DFT results

According to hybrid DFT (HSE06), AgTeO3 (P21/m) has a volume per atom of 14.0 Å^3/atom. At the PBEsol+DMFT level, Ca₂RhZn₃ (R3̄m, No. 166) shows a maximum dynamically screened moment of a d shell in the paramagnetic state of 0.053 Bohr magnetons and a max. d-shell μ_inst of 0.987 Bohr magnetons. According to DFT (r2SCAN), Sc₄As₃Se (Cmmm, No. 65) has an electronic DOS at the Fermi energy of 0.24 per eV per atom. Experimentally, V2O5 (Pmmn) at ambient pressure has a volume of 12.65 Å³/atom (diffraction). According to hybrid DFT (HSE06), V2O5 (P-1) (at 3 GPa) has a volume per atom of 12.4 Å^3/atom.